| crystal | symmetry | case | method | remark | ω_max(Γ) [cm^-1] | experiment |
|---|---|---|---|---|---|---|
| BaPb2MgO | P4/mmm | - | DFT (LDA) | without LO-TO splitting | 340 | - |
| Ag6PtF12 | R-3 | - | DFT (r2SCAN) | without LO-TO splitting | 551 | - |
| BaBi3Fe3TiO12 | R3 | - | r2SCAN+U | without LO-TO splitting | 758 | - |
| chalcopyrite CuBSe2 | - | (001) plane strained biaxially by +0.5% | DFT (r2SCAN) | without LO-TO splitting | 577 | - |
| Sc2SeTe2 | R-3m | +2.25% shear, axes [1-100] and [11-20] | rVV10 | without LO-TO splitting | 251 | - |
| dizinc titanate | Imma | - | DFT (r2SCAN) | has imaginary modes; without LO-TO splitting | 688 | Zn2TiO4 (alloy, Fd-3m): highest zone-centre phonon 721 cm⁻¹ (295 K, polarized Raman) |
| BaIrNiAu | R3m | - | DFT-PBEsol | without LO-TO splitting | 206 | - |
| CsCO3 | R-3c | - | HISS | without LO-TO splitting | 1484 | - |
| NbVS5 | Pnma | - | PET-OMAD-S (machine-learned potential) | without LO-TO splitting | 537 | - |
| HfTiZnIn | P4mm | (001) plane strained biaxially by +1.2% | DFT (r2SCAN) | without LO-TO splitting | 223 | - |
| Rb2PdOSe | Imm2 | +1.8% shear strain between [010] and [001] | DFT-PBEsol | without LO-TO splitting | 415 | - |
| CaMg2Ti2O7 | Cmc2_1 | - | DFT (r2SCAN) | without LO-TO splitting | 775 | - |
| Rh3Pt3Au2Zn4 | I4/mmm | -2.4% uniaxial strain along [001] | SevenNet-0 (machine-learned potential) | without LO-TO splitting | 203 | - |
| TiFeRhGe | F-43m | - | MACE-MPA-0 (machine-learned potential) | without LO-TO splitting | 226 | - |
| Co4PtNi4 | I4/mmm | - | SevenNet-l3i5 (machine-learned potential) | without LO-TO splitting | 331 | - |
| LiO2Cl | Cmcm | at 3 gigapascals | HSE06+D3 | without LO-TO splitting | 902 | - |
| Ba4CuSb3O12 | Im-3m | - | DFT (r2SCAN) | without LO-TO splitting | 629 | - |
| Hg3Zn3S4Se2 | P3m1 | - | Stillinger-Weber (force field) | without LO-TO splitting | 445 | - |
| Ga2AlBN4 | P-42m | - | PET-OMAD-S (machine-learned potential) | without LO-TO splitting | 753 | - |
| Zn2MnO4 | P4_322 | - | r2SCAN+U | without LO-TO splitting | 686 | - |
| rock-salt ZrN | Fm-3m | - | DFT (r2SCAN) | without LO-TO splitting | 487 | - |
| HgCdTeSe | R3m | - | r2SCAN+rVV10 | without LO-TO splitting | 162 | - |
| Cd2SnO4 | Pbam | +1.5% uniaxial strain along [001] | DFT-PBEsol | without LO-TO splitting | 584 | - |
| TiAg | P4/mmm | - | DFT (LDA) | without LO-TO splitting | 226 | - |
| Pr3Si6N11 | P4bm | - | DFT (r2SCAN) | without LO-TO splitting | 1162 | - |
| PdAuAgSn | I-4m2 | - | DFT (r2SCAN) | without LO-TO splitting | 145 | - |
| IrPt2Al2 | P-3m1 | at 5 gigapascals | DFT (r2SCAN) | without LO-TO splitting | 375 | - |
| ScPt2Si2 | I4/mmm | - | DFT-PBEsol | without LO-TO splitting | 544 | - |
| In4Ga2P3As3 | Pmm2 | - | PET-MAD-S 1.6 (machine-learned potential) | without LO-TO splitting | 342 | - |
| Li2CdGeS3Se | Cm | - | SevenNet-0 (machine-learned potential) | without LO-TO splitting | 347 | - |
| ZrTa2NbB4 | Pmm2 | - | DFT-PBEsol | without LO-TO splitting | 664 | - |
| BaPd2Au4 | I4/mmm | - | PET-MAD-S 1.6 (machine-learned potential) | without LO-TO splitting | 184 | - |